Simulation summary

With DFT-r2SCAN, we obtain for P substituting for Se in Hg4SeTe3 (Pmn21) (1 in 4) a cell parameter a of 9.092 Å, a unit-cell parameter b of 7.868 Å, a c of 7.508 Å, a doped-site bond distance d_avg, averaged over the 4 nearest neighbours of 2.475 Å and a change in average atomic volume of -1.278 %.
With vdW-DF-cx, we obtain for B2 ZrIr a cell parameter a of 3.273 Å. Measurements on it find a = 3.318 Å (diffraction).
With DFT-r2SCAN, we obtain for Hf2PbC (P63/mmc) (+0.75% biaxial strain in the (0001) plane) a cell parameter a of 3.396 Å, a c of 14.53 Å, a crystallographic density D_x of 13.19 g/cm³, a nearest-neighbor distance averaged over all atoms of 2.502 Å, a d_min(C–first shell) of 2.291 Å and a distance from C to its farthest first-shell neighbor of 2.291 Å. Experiment gives unstrained Hf2PbC (P63/mmc) a = 3.358 Å (powder).
Calculations on NpPt (Cmcm, No. 63) (ε_biax = +1% in the (001) plane) with DFT-PBEsol yield a cell parameter a of 3.950 Å, a unit-cell parameter b of 10.39 Å, a c of 4.171 Å, a crystallographic density D_x of 16.77 g/cm³, a nearest-neighbor distance averaged over all atoms of 2.805 Å and a d_min(Pt–first shell) of 2.805 Å.
Calculations on RbGdSe₂ (R-3m, No. 166) with DFT-PBEsol yield a cell parameter a of 4.216 Å, a c of 23.55 Å, a crystallographic density D_x of 5.506 g/cm³, a nearest-neighbor distance averaged over all atoms of 3.015 Å and a mean interatomic distance between rubidium and its 6 nearest neighbouring atoms of 3.397 Å. Experiment gives it a = 4.247, c = 23.689 Å (153 K, diffraction).
Calculations on hexagonal close-packed zinc with OFR2 yield a cell parameter a of 2.579 Å and a c of 4.935 Å. Measurements on it find a = 2.7, c = 5 Å (hexagonal).
With r²SCAN+D4, we obtain for η-AuSn₄ (Ccce, No. 68) a cell parameter a of 6.547 Å, a unit-cell parameter b of 11.798 Å and a c of 6.507 Å. Experimentally, AuSn4 (Ccce) has a = 6.547, b = 11.757, c = 6.496 Å (X-ray diffraction, on the paper's own axes).
Calculations on V₈N (P4₂/mnm, No. 136) with DFT-PBEsol yield a cell parameter a of 8.617 Å, a c of 2.938 Å, a crystallographic density D_x of 6.417 g/cm³ and a nearest-neighbor distance averaged over all atoms of 2.181 Å.
With DFT-PBEsol, we obtain for Zr₄GaSnC₂ (P-6m2, No. 187) a cell parameter a of 3.321 Å, a c of 14.31 Å, a crystallographic density D_x of 7.013 g/cm³ and a nearest-neighbor distance averaged over all atoms of 2.469 Å.
With PBE+U, we obtain for Li₂WO₄ (lithium tungstate) (R-3, No. 148) a cell parameter a of 14.557 Å and a c of 9.698 Å. Experimentally, Li2WO4 (R-3) has a = 14.376, c = 9.616 Å (powder X-ray diffraction).
With DFT-r2SCAN, we obtain for V₂TiZr₂N₅ (R3m, No. 160) (uniaxially strained by +0.75% along [0001]) a cell parameter a of 3.083 Å, a c of 37.26 Å, a crystallographic density D_x of 6.532 g/cm³, a nearest-neighbor distance averaged over all atoms of 2.145 Å, a d_min(V–first shell) of 2.113 Å and a distance from V to its farthest first-shell neighbor of 2.129 Å.
Calculations on BaNd₂Ti₃O₁₀ (P2₁/m, No. 11) with BLYP yield a cell parameter a of 7.837 Å, a unit-cell parameter b of 7.729 Å, a c of 14.754 Å and a β angle of 97.53 deg.
With DFT-PBEsol, we obtain for GdAgO₂ (P6₃/mmc, No. 194) a cell parameter a of 3.564 Å, a c of 12.24 Å, a crystallographic density D_x of 7.327 g/cm³ and a nearest-neighbor distance averaged over all atoms of 2.095 Å.
With vdW-DF2, we obtain for PrFe4P12 (Im-3) a cell parameter a of 8.084 Å. Experimentally, PrFe4P12 (Im-3) has a = 7.815 Å (X-ray diffraction).
With optB86b-vdW, we obtain for skutterudite cobalt triarsenide a cell parameter a of 8.216 Å. Experiment gives CoAs3 (Im-3) a = 8.206 Å (skutterudite, 298 K).
With DFT-r2SCAN, we obtain for V₂In (I4/mmm, No. 139) (uniaxially strained by -1.5% along [001]) a cell parameter a of 3.196 Å, a c of 9.252 Å, a crystallographic density D_x of 7.613 g/cm³, a nearest-neighbor distance averaged over all atoms of 2.621 Å, a d_min(In–first shell) of 2.853 Å and a distance from In to its farthest first-shell neighbor of 3.196 Å.
Calculations on C₄HN₅ (P2₁/c, No. 14) with r²SCAN+D3(BJ) yield a cell parameter a of 5.986 Å, a unit-cell parameter b of 10.93 Å, a c of 7.513 Å, a crystallographic density D_x of 1.613 g/cm³, a nearest-neighbor distance averaged over all atoms of 1.196 Å and a cell angle beta (conventional cell) of 94.12 deg. In experiments on C4HN5 (P21/c), a = 6.016, b = 11.217, c = 7.562 Å (single crystal, 200 K, single-crystal X-ray diffraction, on the paper's own axes).
With DFT-r2SCAN, we obtain for B₃N₂P (Imm2, No. 44) (ε_biax = -1% in the (100) plane) a cell parameter a of 2.796 Å, a unit-cell parameter b of 8.338 Å, a c of 3.908 Å, a crystallographic density D_x of 3.333 g/cm³, a nearest-neighbor distance averaged over all atoms of 1.630 Å and a d_min(B–first shell) of 1.581 Å.
Calculations on MgGa₂SnN₄ (Pmm2, No. 25) (uniaxially strained by -1.2% along [010]) with DFT-HSE06 yield a cell parameter a of 3.283 Å, a unit-cell parameter b of 6.513 Å, a c of 4.690 Å, a crystallographic density D_x of 5.604 g/cm³, a nearest-neighbor distance averaged over all atoms of 1.965 Å and a d_min(Ga–first shell) of 1.886 Å.
With vdW-DF-cx, we obtain for CaCu5-type lanthanum pentanickel a cell parameter a of 4.930 Å and a c of 3.931 Å. Experimentally, it has a = 5.015, c = 3.987 Å (CaCu5 type).
Calculations on calcite-type gallium borate (R-3c, No. 167) (uniaxially strained by -1.6% along [0001]) with DFT-PBEsol yield a cell parameter a of 4.604 Å, a c of 13.95 Å, a crystallographic density D_x of 5.002 g/cm³, a nearest-neighbor distance averaged over all atoms of 1.504 Å, a d_min(O–first shell) of 1.382 Å and a distance from O to its farthest first-shell neighbor of 1.382 Å. In experiments on unstrained GaBO3 (R-3c), a = 4.571, c = 14.192 Å (single crystal, 293 K, single-crystal X-ray diffraction).
Calculations on Ba₃Sc₂BiO₉ (P-3m1, No. 164) with DFT-PBEsol yield a cell parameter a of 5.890 Å and a c of 7.230 Å.
Calculations on BiAsSe (C2/m) with r²SCAN+D3(BJ) yield a cell parameter a of 5.751 Å, a unit-cell parameter b of 5.662 Å, a c of 10.12 Å, a crystallographic density D_x of 7.314 g/cm³, a nearest-neighbor distance averaged over all atoms of 2.670 Å and a cell angle beta (conventional cell) of 90.25 deg.
With DFT-r2SCAN, we obtain for PbTaSe₂ (P-6m2, No. 187) a cell parameter a of 3.468 Å and a c of 9.415 Å. Measurements on it find a = 3.44, c = 9.35 Å (diffraction).